Formula, Space group, System, experiment, Theory, Remark, Result
B20 NiSi, P213, -, NiSi (Pnma): volume 12.15 Å³/atom (diffraction), LDA, -, volume 11 Å³/atom
SrSnP2O8, "C2/m, No. 12", -, -, r2SCAN+D3(BJ), -, softest optical mode frequency at q = 0 (negative if unstable) -25.42 cm-1; ⟨ε_∞⟩ 2.787; n_∞ (orientational average) 1.669
FeZr3I3, "P21/m, No. 11", -, -, r2SCAN+rVV10, -, calculated E_g 0.0 eV
K2Hg(BrO3)2(NO3)2, "Pnnm, No. 58", -, -, r2SCAN, -, formation enthalpy -0.5 eV atom⁻¹
Na6O(SO4)2, Fm-3m, -, -, r2SCAN, -, root-mean-square displacement of Na along one axis at 0 K 0.065 angstrom; root-mean-square displacement of S along one axis at 0 K 0.044 angstrom; root-mean-square displacement of O along one axis at 0 K 0.065 angstrom
Ti2Pd2Ag2InAl, P-4m2, -, -, r2SCAN, -, net spin moment 0.0 μB per atom
RaPbCl4, P4/mmm, -, -, r2SCAN+rVV10 shifted to the HSE06 gap, -, n_∞ 1.88; clamped-ion dielectric permittivity ε(∞) 3.54; refractive index at a wavelength of 589 nm 1.93; optical birefringence (λ → ∞) 0.008; birefringence at a wavelength of 589 nm 0.010; Abbe value 28
CuInS2, "Pna21, No. 33", mobile holes (h⁺), -, r2SCAN+SOC, "The undoped crystal's own electrons and holes change the coefficient by 10 μV/K or more up to 10¹⁹ per cm³ at 600 K and up to 10²⁰ at 900 K, and the second set's often at heavier doping and lower temperature too. Those values, of which some even have their sign reversed, hang on the gap, and on giving electrons and holes the same relaxation time. r2SCAN usually makes a gap too narrow. HSE06 gives these bands a gap of 1.21 eV", (PF/τ)_max (300 K) 10 ×10¹⁰ W/(m K² s); (PF/τ)_max (600 K) 27 ×10¹⁰ W/(m K² s); (PF/τ)_max (900 K) 38 ×10¹⁰ W/(m K² s)
Cs2BiInBr6, "P21/c, No. 14", -, -, r2SCAN+rVV10, -, NN Bi–Br separation 2.87 angstrom; NN In–Br separation 3.08 angstrom; NN Cs–Br separation 3.64 angstrom
alpha-Li2O, -, "N_{O}, defect formation energy minimized over growth conditions", -, r2SCAN with HSE06 band edges, -, "formation energy (charge +3, Fermi level at VBM) 0.88 eV; formation energy (charge +2, Fermi level at VBM) 0.20 eV; formation energy (charge +1, Fermi level at VBM) 0.12 eV; formation energy (charge 0, Fermi level at VBM) 1.33 eV; formation energy (charge -1, Fermi level at VBM) 4.43 eV"
AgPb3Br6Cl2, "C2/m, No. 12", -, -, HSE06, -, calculated E_g 0.0 eV
Hf3Co2Rh, "P4/mmm, No. 123", -, -, r2SCAN, -, real part ε_1 of the complex permittivity for 633 nm light 5.5; imaginary dielectric function ε_2(633 nm) 13
TiZn5, "Cmmm, No. 65", -, -, r2SCAN, -, net spin moment 0.0 μB per atom
Nb2VB6, "P6/mmm, No. 191", -, -, r2SCAN, -, volume 9 Å³/atom
Sr2ZnP2, "Ibam, No. 72", -, -, r2SCAN+rVV10, -, E_above_hull 0.0 meV per atom; crystal binding energy relative to isolated atoms 3.66 eV atom⁻¹; density 4.06 g/cm3
Y3Au4Ge2, C2/m, -, -, r2SCAN, -, n(Y 4d) per atom summed over filled states 2.0; Y 4d-band center vs. E_F (occupied states) -2.92 eV; n(Au 5d) per atom summed over filled states 9.6; Au 5d-band center vs. E_F (occupied states) -5.12 eV; n(Ge 4s) per atom summed over filled states 1.5; Ge 4s-band center vs. E_F (occupied states) -9.00 eV
Nb5Ge2As, "I4/mcm, No. 140", -, -, r2SCAN, -, volume 17 Å³/atom
Pd6AgZn, "C2/m, No. 12", -, -, r2SCAN, -, elastic stiffness constant C44 69.8 GPa; elastic stiffness constant C55 43.3 GPa; elastic stiffness constant C66 69.3 GPa; elastic stiffness constant C15 -18.6 GPa; elastic stiffness constant C25 -5.2 GPa; elastic stiffness constant C35 21.4 GPa
MgAgAl3, "P21/m, No. 11", -, -, r2SCAN, -, real part ε_1 of the complex permittivity for 633 nm light -27; imaginary dielectric function ε_2(633 nm) 33
In7Sn2Bi3, P2/m, -, -, r2SCAN+rVV10, -, average In Bader charge 0.09 e; average Sn Bader charge -0.08 e; average Bi Bader charge -0.16 e
Tl2GeSe3, "P-1, No. 2", -, -, r2SCAN+rVV10, -, K_0 22 GPa
Hf2GaAl5, Pbam, -, -, r2SCAN, -, density of states at the Fermi energy including spin-orbit interaction 0.41 per eV per atom
ZrFeRh4, F-43m, -, -, SevenNet-0 (machine-learned potential), -, softest optical mode frequency at q = 0 (negative if unstable) -71.73 cm-1
Fe2P2O7, "P-1, No. 2", -, -, r2SCAN+U, -, elastic stiffness constant C11 164 GPa; elastic stiffness constant C12 123 GPa; elastic stiffness constant C13 67.7 GPa; elastic stiffness constant C22 232 GPa; elastic stiffness constant C23 107 GPa; elastic stiffness constant C33 148 GPa
TiO2, "I41/amd, No. 141", "interstitial Ag diffusion, anatase, singly positive", -, HSE06, -, E_m (3D) 0.82 eV
Ta2Nb2Pd, "I4/mmm, No. 139", -, -, r2SCAN, -, Bader volume averaged over Ta sites 17.1 Å^3; Bader volume averaged over Nb sites 16.7 Å^3; Bader volume averaged over Pd sites 19.4 Å^3
Cs2Li2ThTe4, C2/m, at 300 K, -, r2SCAN+rVV10, -, phononic part of the thermal conductivity 1.2 W m-1 K-1; isotopically pure lattice thermal conductivity 1.2 W m-1 K-1; lattice thermal conductivity of a polycrystal with 100 nm grains 0.92 W m-1 K-1; lattice thermal diffusivity α_L 1.1 mm²/s; C_V/V 1.09 MJ/(m³ K); C_v-weighted anharmonic phonon linewidth as % of frequency 1.9
Hf3TaS7Se, P3m1, -, -, optB88-vdW, doubtful, density of electronic states g(E) within roughly 0.4 eV on either side of the Fermi level 0.222 states/eV per atom
CaHfSiO5(100) surface, "C2/c, No. 15", "top layer O, then O and CaHfSiO, from the bulk band edges", -, HSE06, -, surface ionization potential 8.0 eV
CuF3, C2/m, -, -, HSE06, -, calculated smallest valence-to-conduction band separation at the same k-point 3.82 eV
ordered Mg0.2Cd0.2Zn0.6O, "R3m, No. 160", -, -, r2SCAN, -, softest optical mode frequency at q = 0 (negative if unstable) 36.77 cm-1
CoAlW2O8, "P-1, No. 2", -, -, r2SCAN+U and HSE06, -, clamped-ion dielectric permittivity ε(∞) 5.30; ε_ion 12.8; refractive index (RI) 2.30; birefringence 0.139; reflectance R (hν < E_g) 0.156; electronic polarizability α_e 17.7 Å³ per formula unit